DFT-LDA predicts that In4Al3N2Sb5 (R3m) (remark: doubtful: it includes the strain energy of another functional's geometry) has a formation enthalpy of 0.10 eV per atom.
MACE-MPA-0 (machine-learned potential) predicts that Mg6AgAl (I4/mmm) has a formation enthalpy of -0.04 eV per atom.
r²SCAN+U gives Ba2NiO6Rh (No. 225) a formation enthalpy of -1.90 eV per atom.
When AgI (F-43m) is measured, the formation enthalpy is -14.91 kcal/mol (zinc blende (γ)). BLYP gives zinc blende silver(I) iodide a formation enthalpy of -0.35 eV per atom.
r2SCAN meta-GGA gives MoN2OY (No. 1) a formation enthalpy of -1.74 eV per atom.
SCAN+rVV10 predicts that Bi2Hf4InZr2 (No. 38) has a formation enthalpy of -0.32 eV per atom.
r2SCAN meta-GGA gives lanthanum scandate (No. 161) a formation enthalpy of -3.86 eV per atom.
TM predicts that Ag4La3O4S4Sb (No. 107) (remark: doubtful: it includes the strain energy of another functional's geometry) has a formation enthalpy of -1.76 eV per atom.
r2SCAN meta-GGA predicts that CeEuF6 (No. 38) has a formation enthalpy of -4.24 eV per atom.
PET-MAD-S 1.6 (machine-learned potential) predicts that Fr2I5NbSe (No. 107) has a formation enthalpy of -1.30 eV per atom.
r²SCAN+rVV10 gives hexagonal close-packed xenon a formation enthalpy of -0.17 eV per atom.
In experiments on KFeO2 (Pbca), the formation enthalpy is -691 kJ/mol (298 K, thermochemical tables). r²SCAN+U predicts that KFeO2 (Pbca) has a formation enthalpy of -1.80 eV per atom.